Calculated properties

Sn3Se4 in C2/m by HSE06 hybrid DFT → calculated band-gap energy 0.00 eV
Mg2ZnS3 in P-3m1 by GW (G₀W₀@HSE06) → calculated band-gap energy 3.26 eV
FeRuSb6 in C2/m by r²SCAN+rVV10 → calculated band-gap energy 0.00 eV
Y6C3Se2S in C2/m, +1% biaxial strain in the (001) plane by HSE06 hybrid DFT → calculated band-gap energy 0.48 eV
LiRhS2 in P-3m1, +3% shear strain between [0001] and [1-100] by r2SCAN meta-GGA → calculated band-gap energy 1.05 eV
RbSr2PuO5 in Immm by r²SCAN+U → calculated band-gap energy 2.00 eV
VPO5 in P2_1/m, start: r²SCAN by GW (G₀W₀@r²SCAN) → calculated band-gap energy 3.00 eV
Ga4Al3N5As2 in Cm by r²SCAN+D3(BJ) → calculated band-gap energy 0.00 eV
IrInS4 in P2/m by PBE0 → calculated band-gap energy 1.98 eV
Rb3UPu3S8 in R-3m by HSE06 hybrid DFT → calculated band-gap energy 2.22 eV
Rb3Tm2SbTe6 in C2/m by HSE06 hybrid DFT (remark: 4f levels left out) → calculated band-gap energy 2.50 eV
LiCaLuF6 in P3, [1-100] axis strained uniaxially by -0.8% by GGA-PBEsol → calculated band-gap energy 7.63 eV
Ca6As2NS in P2_1/c by r2SCAN meta-GGA → calculated band-gap energy 0.00 eV
scheelite-type BaWO4 by DD-RSH-CAM with spin-orbit coupling → calculated band-gap energy 8.20 eV
AgGaS2 in P3m1 by HSE06 with spin-orbit coupling → calculated band-gap energy 1.78 eV [measured: AgGaS2 (I-42d): band gap = 2.64 eV (optical absorption edge)]
Zn5SSe3Te in R3m by HSE12 → calculated band-gap energy 0.00 eV
Pb3Sn2SeTe4 in I4mm by r²SCAN+SOC (remark: doubtful: the gap is so narrow that the bands may be crossed or inverted) → calculated band-gap energy 0.02 eV
Bi2CmO4I in P4/mmm by r2SCAN meta-GGA → calculated band-gap energy 0.98 eV
Cu4Zr2Te5S in Cm by r²SCAN0 → calculated band-gap energy 1.58 eV
In3Al4P4As3 in R3m, at 1.5 GPa by vdW-DF-cx → calculated band-gap energy 0.66 eV
Mg14FeAlO16 in Pmmm by HSE06 hybrid DFT → calculated band-gap energy 1.21 eV
Rb2SrPuO4 in P2/m by r2SCAN meta-GGA → calculated band-gap energy 1.38 eV
Li4Ga3AlGe4 in P-4m2 by r2SCAN meta-GGA → calculated band-gap energy 0.31 eV
Ca6Fe2O in Fm-3m by HSE06 hybrid DFT → calculated band-gap energy 0.00 eV